Na₂PdH₄ (#139); DFT (r2SCAN); atomic volume 11 Å^3/atom
AuO (#14); DFT (r2SCAN); bulk modulus B 90 GPa
W2Te3Se (R3m), compare: mixture; PBEsol against the same mixture; PBEsol decomposition energy ΔE_decomp (compound minus competing-phase mixture) 27 meV atom⁻¹
NaCl-type calcium selenide; GW (G0W0@PBE); calculated bandgap energy 3.5 eV [measured: band gap = 3.85 eV]
YGa₂ (#191), +2.4% biaxial strain in the (0001) plane; PET-OMAD-S (machine-learned potential); lowest ω_opt(Γ) (< 0 if imaginary) -35.34 1/cm
PbGe₂C (#156); rev-vdW-DF2; atomic volume 20 Å^3/atom
Hf₂Au (#139); DFT (r2SCAN); mean density of states in a window of roughly ±0.2 eV centred on EF 0.304 states/eV per atom; average electron speed at the Fermi level 5.576 10⁵ m/s; direction-averaged ωp 3.815 eV; bare in-plane plasma frequency ωp,ab 4.056 eV; bare c-axis plasma frequency ωp,c 3.278 eV; product of resistivity and electron mean free path, averaged over directions 22.21 10⁻¹⁶ Ω m²
LaSb5O12 (R-3m); Boltzmann equation in r²SCAN; lattice thermal conductivity (κxx + κyy + κzz)/3 at 300 K in r2SCAN 5.3 W/m·K
Zr2Fe (I4/mcm), (101) surface, 8.3 Å film; DFT (r2SCAN); surface energy γ 1.9 J/m^2
IrAl3 (P63/mmc); DFT (r2SCAN); atomic volume 15 Å^3/atom
dolomite calcium magnesium carbonate; hybrid DFT (HSE06); total magnetic moment per atom 0.0 Bohr magnetons per atom
Cs₂NaBi (#225); r²SCAN+rVV10; total magnetic moment per atom 0.0 Bohr magnetons per atom
NbMo₂ (#164); DFT (PBEsol) (remark: without LO-TO splitting); top zone-centre optical mode 239 1/cm
zinc blende aluminum arsenide (#216), -3.6% uniaxial strain along [110], other dimensions held; GW (G0W0@PBEsol); calculated smallest valence-to-conduction band gap at the same k-point 2.920 eV [measured: unstrained AlAs (F-43m): smallest direct gap = 3.01 eV (300 K)]
rutile germanium dioxide (#136); PET-OMat-S (machine-learned potential); atomic volume 10 Å^3/atom [measured: volume = 9.20 Å³/atom (diffraction)]
Mo₃TiN₄ (#221); DFT (r2SCAN); lowest ω_opt(Γ) (< 0 if imaginary) -352.5 1/cm
CeNiAl (P-62m); DFT (PBEsol); log₁₀ T_Kondo (in K) 3.7; Ce 4f⁰ weight in the Kondo model 39 %; mean hybridisation ⟨Δ_4f⟩ from −3 to 0 eV relative to EF 183 meV
Nd₂Zn₃P₄ (#194); r²SCANh (remark: 4f moments left out); total magnetic moment per atom 0.0 Bohr magnetons per atom
delafossite copper scandium oxide (#166); DFT (PBE); calculated bandgap energy 2.1 eV [measured: optical gap = 3.88 eV (3-layer polytype, powder, UV-vis absorption spectra)]
Ba₂NiPoO₆ (#225); r²SCAN+U; calculated lowest direct bandgap 0.06 eV
Sc2V2O7 (C2/m); r²SCAN+U; atomic volume 13 Å^3/atom
NaCl-type magnesium selenide, +3% uniaxial strain along [110], other dimensions held; HSE06@PBE; calculated smallest valence-to-conduction band gap at the same k-point 3.208 eV [measured: unstrained MgSe (zincblende, F-43m): band gap = 4.0 eV]
Mg2IrPt2Zn (P4/mmm); DFT (r2SCAN); atomic volume 15 Å^3/atom
Sn₂TeO₇ (#20); r²SCAN+rVV10; atomic volume 12 Å^3/atom
Ge3Si (P-4m2), +3% biaxial strain in the (001) plane; vdW-DF-cx; atomic volume 23 Å^3/atom
Na₅LuW₄O₁₆ (#10); DFT (r2SCAN); total magnetic moment per atom 0.0 Bohr magnetons per atom
Cu₂ZnB₂Se₅ (#5); DFT (r2SCAN); minimum direct band gap in r2SCAN (starting point of the model) 1.78 eV
GaAlO₃ (#160), -1% biaxial strain in the (0001) plane; PBE+D3(BJ); electron effective mass 0.32 m0
NaVO₂(OH)₂ (#43); DFT (r2SCAN); ΔHf -1.9 eV per atom
WVC2 (Pmm2); PET-MAD-S 1.6 (machine-learned potential); lowest ω_opt(Γ) (< 0 if imaginary) 228.0 1/cm
Mg5ZnO6 (P2/m), P substituting for O (site 1 of 4), 1 in 12; PBE+D3(BJ) (remark: doubtful: the moment doesn't fit the electron count, so bands are partly filled on this k-mesh); calculated maximum gap around the Fermi energy 0.911 eV; calculated HOMO-LUMO gap 0.000 eV
Mn₂TiRuO₆ (#146); r²SCAN+U; mass density 5.49 g/cc; E_compound − E_competing phases 81 meV atom⁻¹; density of states at the Fermi energy 0.27 per eV per atom